Calculated properties

Q: What does r2SCAN+rVV10 give for Rb3NaU2S6 (C2/m)?
A: The energy above the ground-state hull is 0.0 meV atom⁻¹, the cohesive energy (E_coh) is 4.56 eV atom⁻¹, the total density of states (TDOS) at EF is 0.16 per eV per atom, the band-structure Sommerfeld coefficient γ_band is 4.4 mJ/(mol K²), the ρ is 4.73 g/cm^3 and the ΔHf (incl. SOC) is -1.727 eV atom⁻¹.

Q: What does r2SCAN give for osmium(IV) oxide (OsO2) (Pa-3)?
A: The energy above the ground-state hull is 76 meV atom⁻¹, the cohesive energy (E_coh) is 5.57 eV atom⁻¹, the total density of states (TDOS) at EF is 0.43 per eV per atom, the band-structure Sommerfeld coefficient γ_band is 3.03 mJ/(mol K²), the ρ is 12.71 g/cm^3 and the ΔHf (incl. SOC) is -0.995 eV atom⁻¹.
When OsO2 (P42/mnm) is measured, the cohesive energy is 5.47 eV per atom (heats of formation), the Sommerfeld coefficient is 6.09 mJ/(mol K²) (roughly, from the heat capacity) and the formation enthalpy is -294.7 kJ/mol (298 K, Kubaschewski thermochemical tables). When OsO2 (rutile, P42/mnm) is measured, the density is 11.4 g/cm³.

Task: estimate the r2SCAN result for Cu5S2Cl2 (C2/m).
Answer: energy above the ground-state hull 8 meV atom⁻¹, cohesive energy (E_coh) 3.52 eV atom⁻¹, total density of states (TDOS) at EF 0.41 per eV per atom, band-structure Sommerfeld coefficient γ_band 8.64 mJ/(mol K²) and ρ 4.89 g/cm^3

Task: estimate the r2SCAN result for Ca2Ag17 (R-3m).
Answer: energy above the ground-state hull 18 meV atom⁻¹, cohesive energy (E_coh) 2.87 eV atom⁻¹, total density of states (TDOS) at EF 0.27 per eV per atom, band-structure Sommerfeld coefficient γ_band 12.0 mJ/(mol K²) and ρ 8.57 g/cm^3

Q: What does r2SCAN+U give for Ag3MnO4 (C2/m)?
A: The energy above the ground-state hull is 65 meV atom⁻¹, the total density of states (TDOS) at EF is 0.27 per eV per atom, the band-structure Sommerfeld coefficient γ_band is 5.04 mJ/(mol K²) and the ρ is 7.31 g/cm^3.

Task: estimate the r2SCAN+rVV10 result for Sc5Bi4 (I4/m).
Answer: energy above the ground-state hull 112 meV atom⁻¹, cohesive energy (E_coh) 4.17 eV atom⁻¹, total density of states (TDOS) at EF 0.48 per eV per atom, band-structure Sommerfeld coefficient γ_band 10.26 mJ/(mol K²), ρ 6.64 g/cm^3 and ΔHf (incl. SOC) -0.669 eV atom⁻¹

Q: What does r2SCAN give for Rb6SnF12 (R-3)?
A: The energy above the ground-state hull is 69 meV atom⁻¹, the cohesive energy (E_coh) is 3.56 eV atom⁻¹, the total density of states (TDOS) at EF is 0.76 per eV per atom, the band-structure Sommerfeld coefficient γ_band is 34.0 mJ/(mol K²), the ρ is 3.41 g/cm^3 and the ΔHf (incl. SOC) is -2.599 eV atom⁻¹.

Task: estimate the r2SCAN result for ScRu4B4 (I4_1/acd).
Answer: energy above the ground-state hull 61 meV atom⁻¹, cohesive energy (E_coh) 6.50 eV atom⁻¹, total density of states (TDOS) at EF 0.80 per eV per atom, band-structure Sommerfeld coefficient γ_band 17.10 mJ/(mol K²) and ρ 8.13 g/cm^3